{"formula": "Rb2SrCr2O8", "sg": "R-3m", "xc": "r²SCAN", "remark": "has imaginary modes; without LO-TO splitting", "highest optical phonon frequency at Γ [cm^-1]": 975}
{"formula": "indium gallium arsenide In2Ga5As7", "sg": "R3m, No. 160", "xc": "PET-OMat-S+D3(BJ) (machine-learned potential)", "remark": "without LO-TO splitting", "highest optical phonon frequency at Γ [cm^-1]": 266}
{"formula": "tantalum tungsten molybdenum carbide Ta2WMoC4", "sg": "Pmm2, No. 25", "xc": "MACE-MPA-0 (machine-learned potential)", "remark": "without LO-TO splitting", "highest optical phonon frequency at Γ [cm^-1]": 589}
{"formula": "6H-perovskite Ba3LuRu2O9", "xc": "r²SCAN", "remark": "without LO-TO splitting", "highest optical phonon frequency at Γ [cm^-1]": 785}
{"formula": "marcasite-type ruthenium diarsenide", "sg": "Pnnm, No. 58", "case": "+2% uniaxial strain along [001]", "xc": "PBEsol", "remark": "without LO-TO splitting", "highest optical phonon frequency at Γ [cm^-1]": 304}
{"formula": "intermetallic ScHf4Ti", "sg": "Amm2, No. 38", "case": "-2.4% biaxial strain in the (100) plane", "xc": "PET-OMat-S (machine-learned potential)", "remark": "without LO-TO splitting", "highest optical phonon frequency at Γ [cm^-1]": 226}
{"formula": "intermetallic NbCd3", "sg": "Pm-3m, No. 221", "xc": "N12", "remark": "without LO-TO splitting", "highest optical phonon frequency at Γ [cm^-1]": 182}
{"formula": "BaSiTeO6", "sg": "P312, No. 149", "xc": "r²SCAN", "remark": "without LO-TO splitting", "highest optical phonon frequency at Γ [cm^-1]": 747}
{"formula": "hafnium molybdenum boride HfMoB2", "sg": "Amm2, No. 38", "xc": "PBEsol", "remark": "without LO-TO splitting", "highest optical phonon frequency at Γ [cm^-1]": 640}
{"formula": "calcium tantalum oxide Ca3Ta2O8", "sg": "C2/c, No. 15", "xc": "r²SCAN", "remark": "without LO-TO splitting", "highest optical phonon frequency at Γ [cm^-1]": 788}
{"formula": "indium gallium aluminum antimonide In6GaAlSb8", "sg": "R3m, No. 160", "xc": "r²SCAN", "remark": "without LO-TO splitting", "highest optical phonon frequency at Γ [cm^-1]": 312}
{"formula": "r-BN", "sg": "R3m", "case": "+2% uniaxial strain along [11-20]", "xc": "r2SCAN+rVV10", "remark": "without LO-TO splitting", "highest optical phonon frequency at Γ [cm^-1]": 1338, "expt.": "unstrained BN (rhombohedral, ABC stacking, R3m): highest zone-centre phonon = 1366 cm⁻¹ (powder, Raman spectroscopy)"}
{"formula": "BaGeTeO6", "sg": "P312, No. 149", "xc": "r²SCAN", "remark": "without LO-TO splitting", "highest optical phonon frequency at Γ [cm^-1]": 712}
{"formula": "Na4Sr(CN2)3", "sg": "Im-3m, No. 229", "xc": "r²SCAN", "remark": "without LO-TO splitting", "highest optical phonon frequency at Γ [cm^-1]": 2057}
{"formula": "Pb7S2Se3Te2", "sg": "R3m, No. 160", "xc": "PBEsol", "remark": "without LO-TO splitting", "highest optical phonon frequency at Γ [cm^-1]": 225}
{"formula": "Sr2(NO3)(OH)3", "sg": "P-62m", "xc": "r²SCAN", "remark": "without LO-TO splitting", "highest optical phonon frequency at Γ [cm^-1]": 3802}
{"formula": "Na12Sr2Ca(CN2)9", "sg": "P-3m1, No. 164", "xc": "r²SCAN", "remark": "without LO-TO splitting", "highest optical phonon frequency at Γ [cm^-1]": 2144}
{"formula": "CuAu-type copper indium diselenide", "case": "-3% biaxial strain in the (001) plane", "xc": "PBEsol", "remark": "without LO-TO splitting", "highest optical phonon frequency at Γ [cm^-1]": 219, "expt.": "unstrained CuInSe2 (I-42d): highest zone-centre phonon = 212 cm⁻¹ (unpolarised far-infrared reflectivity)"}
{"formula": "Ag2CaSiSSe3", "sg": "Cm, No. 8", "xc": "r²SCAN", "remark": "without LO-TO splitting", "highest optical phonon frequency at Γ [cm^-1]": 486}
{"formula": "BaZn2(PO4)2", "sg": "P21/c, No. 14", "xc": "r²SCAN", "remark": "without LO-TO splitting", "highest optical phonon frequency at Γ [cm^-1]": 1125}
{"formula": "intermetallic BaIn2Ga2", "sg": "I4/mmm, No. 139", "case": "+3.6% biaxial strain in the (110) plane, other dimensions held", "xc": "r²SCAN", "remark": "without LO-TO splitting", "highest optical phonon frequency at Γ [cm^-1]": 176}
{"formula": "intermetallic CuCo2Al3", "sg": "P4/mmm, No. 123", "case": "on the lattice of AgCo2Al3", "xc": "r²SCAN", "remark": "without LO-TO splitting", "highest optical phonon frequency at Γ [cm^-1]": 339}
{"formula": "Ge3Hg3Se5Te", "sg": "C2/m, No. 12", "xc": "MACE-MPA-0 (machine-learned potential)", "remark": "without LO-TO splitting", "highest optical phonon frequency at Γ [cm^-1]": 135}
{"formula": "indium aluminum nitride In2Al3N5", "sg": "R3m, No. 160", "case": "at 15 GPa", "xc": "PBEsol", "remark": "without LO-TO splitting", "highest optical phonon frequency at Γ [cm^-1]": 898}